| formula | symmetry | case | theory | remark | result | measured |
|---|---|---|---|---|---|---|
| NH4FeBr3 | No. 1 | - | r²SCAN+U+rVV10 | - | isochoric specific heat at 298 K 0.463 J/(g K) | - |
| silver copper fluoride (AgCu5F12) | No. 2 | - | r²SCAN shifted to the HSE06 gap | - | refractive index at 589 nm (at 33° from c) 1.70; refractive index at 589 nm (at 38° from b) 1.89; refractive index at 589 nm (at 43° from a) 1.98 | - |
| lithium silver uranium sulfide (Li4AgU3S8) | No. 166 | - | DFT-r2SCAN | - | magnetisation 0.25 T; spin polarisation at Fermi level 100 % | - |
| GeI2 (germanium diiodide) | No. 186 | - | r²SCAN+rVV10 | - | electrons per atom (filled shells, Ge 4s) 2.0; band centre from the valence band top (filled shells, Ge 4s) -6.55 eV; electrons per atom (filled shells, Ge 4p) 1.9; electrons per atom (filled shells, I 5p) 5.1; band centre from the valence band top (filled shells, I 5p) -2.12 eV | - |
| scheelite strontium tungstate | No. 88 | r2SCAN-D4 optimized structure | DFT-r2SCAN | of the electrons alone, at long wavelengths | refractive index 1.83; birefringence 0.00889 | refractive index 1.8719 (at 589 nm, along c) |
| Mg2CdSe2Te | No. 36 | - | DFT-PBEsol | - | bulk modulus 45 GPa | - |
| intermetallic Zr3Ru4Al | No. 166 | - | DFT-r2SCAN | metallic, and in good metals electrons carry most of the heat | bulk over shear modulus 2.15; longitudinal sound speed 6.01 km/s; transverse sound speed 3.22 km/s; mean sound speed 3.60 km/s; Debye temperature 422 K; minimum lattice thermal conductivity 1.1 W/(m K) | - |
| gallium aluminum nitride (GaAl4N5) | No. 87 | Hg_Ga, 1 in every 4 substituted | DFT-r2SCAN | doubtful: the moment doesn't fit the electron count, so bands are partly filled on this k-mesh | net spin moment of the cell 0.852 μB; largest spin moment on one atom 0.159 μB | - |
| LaCaON | No. 160 | - | DFT-r2SCAN | - | nearest neighbours (La–N) 2.45 Å; nearest neighbours (Ca–O) 2.50 Å | - |
| Sc2InAl2 | Cmmm | - | r²SCAN, at 300 K with vibrations | - | volume at 300 K with vibrations by r2SCAN 20.11 Å³ per atom | - |
| ScAsS3 | No. 62 | - | r²SCAN+rVV10 | - | mean phonon frequency (Sc) 222 cm-1; mean phonon frequency (As) 146 cm-1; mean phonon frequency (S) 239 cm-1 | - |
| cesium aluminum fluoride (Cs3Al2F9) | No. 194 | at 300 kelvin | DFT-r2SCAN | - | cubic forces at classical thermal displacements percent of harmonic 19; four phonon percent of heat carrying phonons scattering 15; tunnelling percent of conductivity 22 | - |
| Ra2TeSe2 | No. 139 | - | r²SCAN+rVV10 shifted to the HSE06 gap | - | calculated onset above band gap 0.53 eV; onset of direct absorption at 10 per μm 2.76 eV; direct absorption at 589 nm 0.00 per μm; efficiency of an ideal solar cell 0.5 μm thick by direct absorption 8.4 % | - |
| HgCd3Se4 | P-43m | Cd on Hg's site, in the growth that favours it most | r²SCAN+rVV10 with HSE06 band edges | - | formation energy with Fermi level in mid gap -0.06 eV | - |
| gallium indium nitride (GaIn2N3) | No. 44 | - | vdW-DF-cx | doubtful: the gap is so narrow that the bands may be crossed or inverted | calculated band gap 0.13 eV | - |
| YCu5Au7 | Imm2 | - | DFT-r2SCAN | - | electrons per atom (filled shells, Y 4d) 2.1; band centre from the Fermi level (filled shells, Y 4d) -3.48 eV; electrons per atom (filled shells, Cu 3d) 9.8; band centre from the Fermi level (filled shells, Cu 3d) -2.69 eV; electrons per atom (filled shells, Au 5d) 9.7; band centre from the Fermi level (filled shells, Au 5d) -4.74 eV | - |
| wurtzite cadmium(II) oxide | No. 186 | - | DFT-r2SCAN | - | lowest optical phonon at the zone centre (negative if imaginary) 57.92 cm⁻¹ | - |
| body-centered cubic Ag3PO4(100) grown on cubic Si(100) | - | - | r²SCAN+rVV10 | - | work of separation 2.59 J/m²; shortest distance across 1.69 Å; interface dipole 0.0895 eV | - |
| NaCsGeF6 | No. 149 | - | DFT-r2SCAN | - | energy of formation -2.96 eV per atom | - |
| lanthanum manganese nickel phosphide (LaMnNiP2) | No. 119 | - | DFT-r2SCAN | - | quadrupole coupling size (Mn) 20.0 MHz; highest NQR line (Mn) 5.99 MHz; field gradient Vzz (Ni) 2.45 ×10²¹ V/m²; field gradient's asymmetry (Ni) 0.00; quadrupole coupling size (Ni) 9.61 MHz; highest NQR line (Ni) 4.81 MHz | - |
| alpha-molybdic oxide | - | geometry from r2SCAN plus rVV10 nonlocal correlation | PBE0 | it relaxed far from the starting structure | calculated band gap 4.03 eV | band gap 3.2 eV (orthorhombic alpha-MoO3) |
| intermetallic Pd4Ni | No. 139 | - | LDA (VWN) | - | calculated band gap 0.00 eV | - |
| Sb2S3 (antimony(III) sulfide) | No. 12 | mobile electrons | r²SCAN + spin-orbit coupling | - | Seebeck coefficient at 300 K (doping 1e+18 per cm³) -483 μV/K; Seebeck coefficient at 300 K (doping 1e+19 per cm³) -290 μV/K; Seebeck coefficient at 300 K (doping 1e+20 per cm³) -126 μV/K; Seebeck coefficient at 300 K (doping 1e+21 per cm³) -21 μV/K | - |
| Er2S3O12 | No. 60 | - | HSE06, of the electrons alone, at long wavelengths | - | birefringence 0.010; refractive index 1.520 | - |
| BaIrGe | P4/nmm | +3% biaxial strain in the (001) plane, other dimensions held | DFT-PBEsol | - | mean distance to the nearest neighbour 2.786 Å; shortest distance from Ge to its first shell of neighbours 2.502 Å; longest distance from Ge to its first shell of neighbours 2.502 Å | - |
| Al2BeGeAs4 | No. 82 | - | r²SCAN+rVV10 | - | energy of formation -0.41 eV per atom | - |
| Sc4TeS5 | No. 12 | - | DFT-r2SCAN | - | free path beyond which half of the heat is carried at 300 K by the Boltzmann equation in r2SCAN 28.2 nm; share of the heat-carrying phonons' scattering that is by four-phonon collisions at 300 K by the Boltzmann equation in r2SCAN 6.8 % | - |
| tetragonal Ga2AsP(100) [zincblende (110)] grown on monoclinic ScAl3N4(010) [wurtzite (11-20)] | - | - | r²SCAN+rVV10 | - | work of separation 1.28 J/m²; shortest distance across 1.78 Å; interface dipole 1.39 eV | - |
| Mg2SrSb2O8 | No. 148 | - | AM05 | doubtful: it includes the strain energy of another functional's geometry | energy of formation -1.85 eV per atom | - |
| calcium magnesium arsenide (CaMg2As2) | No. 164 | Li_Ca | DD-RSH-CAM | - | transition level above valence band (0/-1) 0.03 eV; transition level below conduction band (0/-1) 2.08 eV | - |
| intermetallic RbNa6Hg4 | No. 187 | - | DFT-r2SCAN | - | volume 31.1 Å³ per atom | - |
| calcium yttrium silver telluride (CaYAgTe3) | No. 62 | - | r²SCAN+rVV10 | - | bulk modulus 41 GPa | - |